Calculated properties

## rhombohedral strontium nitride chloride (Sr2NCl) [No. 166]
r2SCAN results
S_vib(50 K): 12.0 J/(mol K)
S_vib(100 K): 42.8 J/(mol K)
S_vib(200 K): 94.0 J/(mol K)
S_vib(298 K): 129.6 J/(mol K)
S_vib(600 K): 196.4 J/(mol K)
S_vib(1000 K): 246.8 J/(mol K)

## TaNbMo2 [Fm-3m]
PBEsol+DMFT results
electronic specific heat coefficient: 5.560 mJ/(mol K²)

## Sr4CaAu5 [P4/mmm]
r2SCAN results
formation energy relative to the convex hull: 57 meV per atom
energy of cohesion: 3.41 eV/atom
electronic density of states at the Fermi level N(E_F): 0.66 per eV per atom
band value of the electronic specific heat coefficient: 15.6 mJ/(mol K²)
mass density: 8.54 g/cm³
formation energy with SOC: -0.768 eV/atom

## amorphous Fe71Zr14Co9Si6
r2SCAN results
remark: a learned potential made the glass; some cells are partly ordered
phonon entropy at 300 K: 3.63 k_B per atom
phonon zero-point energy: 36.1 meV per atom

## orthorhombic FeCoSi [No. 62], ε_biax = +2.4% in the (010) plane, all other strains zero
PBEsol+DMFT results
electronic specific heat coefficient: 23.844 mJ/(mol K²)

## monoclinic niobium dioxyfluoride (NbO2F) [No. 9]
r2SCAN results
S_vib(50 K): 5.6 J/(mol K)
S_vib(100 K): 22.0 J/(mol K)
S_vib(200 K): 57.2 J/(mol K)
S_vib(298 K): 85.6 J/(mol K)
S_vib(600 K): 146.0 J/(mol K)
S_vib(1000 K): 194.8 J/(mol K)

## monoclinic Y3Au7Ga4 [No. 12]
r2SCAN results
formation energy relative to the convex hull: 14 meV per atom
energy of cohesion: 4.08 eV/atom
electronic density of states at the Fermi level N(E_F): 0.42 per eV per atom
band value of the electronic specific heat coefficient: 13.9 mJ/(mol K²)
mass density: 11.76 g/cm³
formation energy with SOC: -0.704 eV/atom

## tetragonal calcium molybdate (CaMoO4) [No. 141]
r2SCAN results
mean linear expansion coefficient α at 300 K: 7.239 ppm/°C
average Grüneisen parameter at 300 K: 0.826
C_p at 300 K: 114.24 J/(mol K)
absolute entropy at 298.15 K: 132.30 J/(mol K)
measured: CaMoO4 (I41/a): Grüneisen parameter 0.884 (293 K, Hill average from single-crystal elastic constants), heat capacity 114.3 J/(mol K) (298.15 K, low-temperature calorimetry), standard entropy 122.6 J/(mol K) (single crystal, 298 K); CaMoO4 (scheelite, I41/a): linear thermal expansion coefficient 15.9 10⁻⁶/K (polycrystal, 298 to 1123 K, dilatometry)

## tetragonal MoMn2SnN [No. 123]
r2SCAN results
formation energy relative to the convex hull: 68 meV per atom
energy of cohesion: 4.27 eV/atom
electronic density of states at the Fermi level N(E_F): 0.54 per eV per atom
band value of the electronic specific heat coefficient: 6.40 mJ/(mol K²)
mass density: 8.20 g/cm³
formation energy with SOC: -0.237 eV/atom

## TiCu2Al [Fm-3m]
PBEsol+DMFT results
electronic specific heat coefficient: 4.440 mJ/(mol K²)

## CsK2OsBr8 [P2/m]
r²SCAN+rVV10 results
formation energy relative to the convex hull: 44 meV per atom
energy of cohesion: 3.03 eV/atom
electronic density of states at the Fermi level N(E_F): 0.13 per eV per atom
band value of the electronic specific heat coefficient: 3.7 mJ/(mol K²)
mass density: 4.58 g/cm³
formation energy with SOC: -1.117 eV/atom

## orthorhombic Ba3Ag2Sn3 [No. 63]
r2SCAN results
formation energy relative to the convex hull: 52 meV per atom
energy of cohesion: 3.30 eV/atom
electronic density of states at the Fermi level N(E_F): 0.67 per eV per atom
band value of the electronic specific heat coefficient: 12.56 mJ/(mol K²)
mass density: 6.00 g/cm³
formation energy with SOC: -0.600 eV/atom